Calculated properties

Task: estimate the r2SCAN with HSE06 band edges result for O on P's site in NaZnP [P4/nmm] (in the growth that favours it most) (remark: further charges may be stable).
Answer: formation energy with Fermi level at valence band top (charge +1) 1.33 eV, formation energy with Fermi level at valence band top (charge 0) 2.69 eV and formation energy with Fermi level at valence band top (charge -1) 3.86 eV

Task: estimate the HSE06 + SOC result for conduction electrons in chalcopyrite MgSiN2.
Answer: highest power factor over relaxation time (300 K) 2.7 ×10¹⁰ W/(m K² s), highest power factor over relaxation time (600 K) 7.6 ×10¹⁰ W/(m K² s) and highest power factor over relaxation time (900 K) 14 ×10¹⁰ W/(m K² s)

Q: What does r2SCAN meta-GGA give for HfRh6Al5 [Cmmm]?
A: The field gradient Vzz (Hf) is 1.11 ×10²¹ V/m², the field gradient's asymmetry (Hf) is 0.12, the quadrupole coupling size (Hf) is 90.1 MHz and the highest NQR line (Hf) is 19.3 MHz.

Task: estimate the r2SCAN meta-GGA result for monoclinic In3AlO6 [Cm].
Answer: formation energy -2.09 eV per atom

Task: estimate the r2SCAN meta-GGA result for Ag8AuZn2 [C2/m].
Answer: elastic constant (C46) 1.9 GPa

Q: What does r2SCAN meta-GGA give for tetragonal TmTiGe [P4/nmm] (remark: 4f moments left out)?
A: The magnetic moment is 0.17 μB per atom.

Q: What does r2SCAN meta-GGA give for Pr2Re3Si5 [P4/mnc]?
A: The formation energy is -0.57 eV per atom.

Task: estimate the r2SCAN+rVV10 result for monoclinic Tl3CaPu2S6 [C2/m].
Answer: magnetic moment 0.00 μB per atom

Q: What does r2SCAN+rVV10 give for orthorhombic Y3BSe6 [Cmc2_1]?
A: The volume is 24.4 Å³ per atom.

Q: What does r2SCAN+DMFT at 600 K with a fixed double counting give for monoclinic Zr2Mo2C3 [C2/m]?
A: The magnetic ions' share of the states at the poorer edge of the gap by DMFT, taken as 0 if there is no gap or a wide band sets it is 0.00 %.

Task: estimate the DD-PBE0 result for orthorhombic Ca2MgSbBi [Cmc2_1].
Answer: calculated smallest direct gap 1.129 eV

Task: estimate the r2SCAN meta-GGA result for tetragonal AgPN2 [I-42d].
Answer: rms displacement along one axis at 298 K (Ag) 0.092 Å, rms displacement along one axis at 298 K (P) 0.054 Å and rms displacement along one axis at 298 K (N) 0.070 Å

Task: estimate the r2SCAN meta-GGA result for tetragonal NiIrZn [I4mm].
Answer: volume 12.8 Å³ per atom

Task: estimate the DFT (PBEsol) result for rutile SnO2.
Answer: elastic constant C44 89.12 GPa, Poisson's ratio (Hill average) 0.300, longitudinal speed of sound in a polycrystal 6.711 km/s, transverse speed of sound in a polycrystal 3.585 km/s and elastic Debye temperature 517.7 K
Experiment gives it a C44 of 103.1 GPa (cassiterite (rutile structure), 298 K), a Poisson's ratio of 0.29 (single crystal, Voigt-Reuss-Hill average of ultrasonic elastic constants), a longitudinal speed of sound of 6.91 km/s (rutile, polycrystal), a transverse speed of sound of 3.809 km/s (single crystal, Voigt-Reuss-Hill average of ultrasonic elastic constants) and a Debye temperature of 570 K.

Q: What does r2SCAN+rVV10 give for a neutral La vacancy in LiLaBi2 [P4/nmm]?
A: The change of the net moment by a vacancy is 0.00 μB.

Q: What does r2SCAN+rVV10 shifted to the HSE06 gap give for trigonal TlCdTeBr [P3m1]?
A: The calculated onset above band gap is 0.19 eV, the onset of direct absorption at 10 per μm is 2.97 eV, the direct absorption at 589 nm is 0.00 per μm and the efficiency of an ideal solar cell 0.5 μm thick by direct absorption is 13.7 %.

Q: What does r2SCAN meta-GGA give for Ni3VSe3S [R3m]?
A: The states at the Fermi level per eV per atom of its element (Ni 3d) is 0.60, the states at the Fermi level per eV per atom of its element (V 3d) is 0.26, the states at the Fermi level per eV per atom of its element (Se 4p) is 0.16 and the states at the Fermi level per eV per atom of its element (S 3p) is 0.13.

Q: What does r2SCAN meta-GGA give for MnNiRuGe [F-43m]?
A: The absorption of a small sphere in water (400 to 700 nm) is 12 μm²/μm³ and the absorption of a small sphere in water (700 to 1350 nm) is 6.2 μm²/μm³.

Task: estimate the HSE06 hybrid DFT result for monoclinic CuNbO3 [C2/m].
Answer: electronic permittivity 4.77, refractive index 2.18, birefringence 0.167, reflectance below the gap 0.138 and electronic polarisability 9.14 Å³ per formula unit

Q: What does r2SCAN meta-GGA give for cubic La3Rh4Ge4 [I-43m]?
A: The magnetic moment is 0.09 μB per atom.

Task: estimate the HSE06 hybrid DFT result for rhombohedral Sc8GaB18 [R-3m] (long dopant–dopant distance).
Answer: density of states within about 0.4 eV of the Fermi level 0.206 states/eV per atom

Q: What does r2SCAN+rVV10 with HSE06 band edges give for a substitutional Si impurity at the P site in rock-salt LaP (at the defect's most favorable μ limit)?
A: The formation energy with Fermi level in mid gap is 1.06 eV.

Q: What does r2SCAN meta-GGA give for half-Heusler LiGaSi?
A: The formation energy is -0.21 eV per atom.

Q: What does r2SCAN+rVV10 give for trigonal Zn4Re2Te5O26 [P-3]?
A: The formation energy is -1.32 eV per atom.

Q: What does r2SCAN meta-GGA give for Y3CuGa2Al3 [P-62m]?
A: The states at the Fermi level is 0.47 per eV per atom.

Task: estimate the r2SCAN+rVV10 result for Zn2Ni(BF4)2F6 [R-3].
Answer: formation energy -2.58 eV per atom

Q: What does r2SCAN meta-GGA give for tetragonal Sr2MgRh4Bi3 [P-4m2]?
A: The mean Bader basin volume (Sr) is 19.3 Å³, the mean Bader basin volume (Mg) is 7.0 Å³, the mean Bader basin volume (Rh) is 25.6 Å³ and the mean Bader basin volume (Bi) is 27.2 Å³.

Q: What does r2SCAN+U give for monoclinic Li3Co3MnO8 [C2/m]?
A: The electron density of states mass is 3.3 m_e, the effective density of conduction states at 300 K is 1.5e+20 per cm³, the distance to the next conduction band of its spin is 0.32 eV, the hole mass is 5.2 m_e, the hole density of states mass is 9.3 m_e and the effective density of valence states at 300 K is 7.1e+20 per cm³.

Task: estimate the r2SCAN+rVV10 result for monoclinic Sr2(C2HO4)2(C2O4)·2H2O [P2_1/c].
Answer: hole mass (along c) 2.9 m_e and hole mass (normal to the bc plane) 26 m_e

Q: What does HSE06 hybrid DFT give for orthorhombic PdPt3Cu2Al2 [Fmm2]?
A: The calculated band gap is 0.00 eV.

Task: estimate the DFT (PBEsol) result for rhombohedral RbRhSe2 [R-3m].
Answer: calculated band gap 0.68 eV

Task: estimate the r2SCAN+rVV10 result for monoclinic Al2Te5 [C2/m].
Answer: calculated least direct gap 1.57 eV and calculated band gap with spin-orbit coupling 1.14 eV